Calculated properties

| compound | symmetry | system | expt. | method | remark | result |
|---|---|---|---|---|---|---|
| diamond-cubic germanium | Fd-3m | +1.5% (001) biaxial strain, out-of-plane dimension fixed | - | GFN1-xTB (tight binding) | - | density of states within about 0.2 eV of the Fermi level 0.018 states/eV per atom; energy relative to the unstrained cell 5.059 meV/atom; mean in-plane stress, positive in tension 2.154 GPa |
| villiaumite (sodium fluoride) | - | - | volume = 12.49 Å³/atom (341 K, diffraction) | PBE | - | volume 13.1 Å³/atom |
| monoclinic ZrPtS₂Se₂ | Pm | 2D slab, 2-layer stack | - | PBE+D3(BJ) | - | cleavage energy 0.53 J/m2 |
| 1T-HfSe2 | P-3m1 | sheet, 4 layers | - | r2SCAN+D3(BJ) | - | cleavage energy 0.36 J/m2 |
| La3ThPSe5 | P21/m | - | - | r2SCAN+rVV10 | the crystal is unstable | energy to give off solid Se 1.46 eV per Se atom |
| tetragonal UFeRuSi₂ | P4/nmm | - | - | r²SCAN | - | density 9.36 g/cm³; cohesive energy 5.76 eV/atom; states at Fermi level 0.578 per eV per atom |
| tetragonal CSi₅ | I-4m2 | - | - | GFN1-xTB (tight binding) | - | volume 17.9 Å³/atom |
| tetragonal Sr₅Ge₃ | I4/mcm | - | - | r²SCAN | - | formation energy -0.66 eV/atom |
| Li2MgSiO4 | I-4 | - | Li2MgSiO4 (P21/c): volume = 10.51 Å³/atom (diffraction) | r²SCAN | - | volume 10.2 Å³/atom |
| NaPd3H | Pm-3m | compare: mixture | - | PBE against the same mixture | - | energy in PBE above the mixture of its competing phases 42 meV per atom |
| tetragonal VReBr₆ | P4₂/m | - | - | a test of r2SCAN+U+rVV10's magnetic order (no splitting calculated) | - | mean altermagnetic splitting in HSE06 0.000 eV |
| tetragonal HfNbC₂ | P4/mmm | - | - | PBE | - | lowest optical phonon at the zone centre (negative if imaginary) 185.8 cm⁻¹ |